Computed values

Crystal & Space group & Case & Functional & Remark & Result & measured \\
\hline
CsCl-type AlRu & - & - & optB86b-vdW & - & elastic constant C33 329 GPa; elastic constant C44 127 GPa; elastic constant C66 127 GPa & - \\
Ni2Si & Pnma & - & MS2 & - & elastic constant C33 362 GPa; elastic constant C44 56.2 GPa; elastic constant C66 72.0 GPa & - \\
IrMg4PtSi2 & P-6m2, #187 & - & PBEsol & - & elastic constant C33 163.8 GPa; elastic constant C44 66.66 GPa; Poisson's ratio (Hill average) 0.236; longitudinal speed of sound in a polycrystal 5.568 km/s; transverse speed of sound in a polycrystal 3.272 km/s; elastic Debye temperature 423.2 K & - \\
CuPt8 & I4/mmm, #139 & - & PBEsol & - & elastic constant C33 355.2 GPa; elastic constant C44 106.8 GPa; Poisson's ratio (Hill average) 0.359; longitudinal speed of sound in a polycrystal 4.371 km/s; transverse speed of sound in a polycrystal 2.048 km/s; elastic Debye temperature 280.4 K & - \\
TlCl & Pm-3m & - & r2SCAN0 & - & elastic constant C33 47.5 GPa; elastic constant C44 9.2 GPa; elastic constant C66 9.2 GPa & C44 = 7.84 GPa (cubic, single crystal, 298 K) \\
CsCl-type TmCd & Pm-3m & - & r2SCAN & - & elastic constant C33 88.7 GPa; elastic constant C44 51.6 GPa; elastic constant C66 51.6 GPa & - \\
In2SbSe & P4/mmm, #123 & - & HSE06 & - & elastic constant C33 92.74 GPa; elastic constant C44 25.52 GPa; Poisson's ratio (Hill average) 0.289; longitudinal speed of sound in a polycrystal 3.753 km/s; transverse speed of sound in a polycrystal 2.043 km/s; elastic Debye temperature 227.9 K & - \\
La2Zn2Zr3 & R3m, #160 & - & PBEsol & - & elastic constant C33 102.7 GPa; elastic constant C44 24.80 GPa; Poisson's ratio (Hill average) 0.303; longitudinal speed of sound in a polycrystal 3.946 km/s; transverse speed of sound in a polycrystal 2.099 km/s; elastic Debye temperature 243.3 K & - \\
211 MAX phase AlCTa2 & - & - & LDA & - & elastic constant C33 353 GPa; elastic constant C44 166 GPa; elastic constant C66 123 GPa & - \\
CsKLiSb & R3m, #160 & - & PBEsol & - & elastic constant C33 5.42 GPa; elastic constant C44 3.27 GPa; Poisson's ratio (Hill average) 0.231; longitudinal speed of sound in a polycrystal 2.168 km/s; transverse speed of sound in a polycrystal 1.282 km/s; elastic Debye temperature 123.0 K & - \\
Cu2SiY & P63/mmc, #194 & - & PBEsol & - & elastic constant C33 121.8 GPa; elastic constant C44 60.57 GPa; Poisson's ratio (Hill average) 0.277; longitudinal speed of sound in a polycrystal 5.432 km/s; transverse speed of sound in a polycrystal 3.017 km/s; elastic Debye temperature 396.1 K & - \\
Ag3BiTe4 & I4/mmm & - & PBEsol & - & elastic constant C33 134.3 GPa; elastic constant C44 12.69 GPa; Poisson's ratio (Hill average) 0.359; longitudinal speed of sound in a polycrystal 3.322 km/s; transverse speed of sound in a polycrystal 1.557 km/s; elastic Debye temperature 176.0 K & - \\
Cs2O12TeW3 & P63, #173 & - & PBEsol & - & elastic constant C33 47.2 GPa; elastic constant C44 15.7 GPa; elastic constant C66 49.1 GPa & - \\
As2In3P & I-4m2, #119 & - & r2SCAN & - & elastic constant C33 87.48 GPa; elastic constant C44 40.86 GPa; Poisson's ratio (Hill average) 0.284; Vickers hardness (empirical estimate) 4.644 GPa; longitudinal speed of sound in a polycrystal 4.398 km/s; transverse speed of sound in a polycrystal 2.414 km/s & - \\
CoInNi2Sb & P-6m2, #187 & - & PBEsol & - & elastic constant C33 271.4 GPa; elastic constant C44 54.53 GPa; Poisson's ratio (Hill average) 0.327; longitudinal speed of sound in a polycrystal 4.975 km/s; transverse speed of sound in a polycrystal 2.525 km/s; elastic Debye temperature 341.1 K & - \\
As2CsPb2Rb & C2/m, #12 & - & PBEsol & doubtful: it relaxed to a cell whose proportions differ from the given one's by over 8% & elastic constant C33 33.60 GPa; elastic constant C44 16.29 GPa; Poisson's ratio (Hill average) 0.281; longitudinal speed of sound in a polycrystal 2.621 km/s; transverse speed of sound in a polycrystal 1.447 km/s; elastic Debye temperature 146.3 K & - \\
otavite (CCdO3) & - & - & vdW-DF2 & - & elastic constant C33 90.6 GPa; elastic constant C44 30.5 GPa; elastic constant C66 40.9 GPa & - \\
Ga2GeLi & P4/mmm, #123 & - & r2SCAN & - & elastic constant C33 93.21 GPa; elastic constant C44 15.94 GPa; Drude plasma energy (mean over directions) 9.622 eV; Drude plasma energy (in the basal plane) 9.173 eV; Drude plasma energy (along c) 10.46 eV; resistivity times mean free path, ρλ (mean over directions) 7.750 10⁻¹⁶ Ω m² & - \\
antifluorite Mg2Sn & - & - & r2SCAN & - & elastic constant C33 88.5 GPa; elastic constant C44 40.0 GPa; elastic constant C66 40.0 GPa & C44 = 36.6 GPa (sound velocities) \\
CoHf5 & P4/mmm, #123 & - & HSE06 & - & elastic constant C33 153.7 GPa; elastic constant C44 69.70 GPa; Poisson's ratio (Hill average) 0.317; longitudinal speed of sound in a polycrystal 3.788 km/s; transverse speed of sound in a polycrystal 1.962 km/s; elastic Debye temperature 240.1 K & - \\
1T-Se2V & - & - & PBE0 & - & elastic constant C33 2.5 GPa; elastic constant C44 1.9 GPa; elastic constant C66 43.7 GPa & - \\
Ti3Se & I-4 & - & PBEsol & - & elastic constant C33 257.9 GPa; elastic constant C44 57.68 GPa; Poisson's ratio (Hill average) 0.301; longitudinal speed of sound in a polycrystal 6.203 km/s; transverse speed of sound in a polycrystal 3.309 km/s; elastic Debye temperature 438.8 K & - \\
MnRu5Si4 & P4/mmm, #123 & - & r2SCAN & not the ground state & elastic constant C33 422.3 GPa; elastic constant C44 69.13 GPa; largest spin moment on one atom 3.777 μB; Poisson's ratio (Hill average) 0.318; longitudinal speed of sound in a polycrystal 6.618 km/s; transverse speed of sound in a polycrystal 3.417 km/s & - \\
C4Cl3CoGeO4 & R3, #146 & lattice parameters set to C4Cl3CoO4Si values & rVV10 & - & elastic constant C33 33.51 GPa; elastic constant C44 5.59 GPa; Poisson's ratio (Hill average) 0.330 & - \\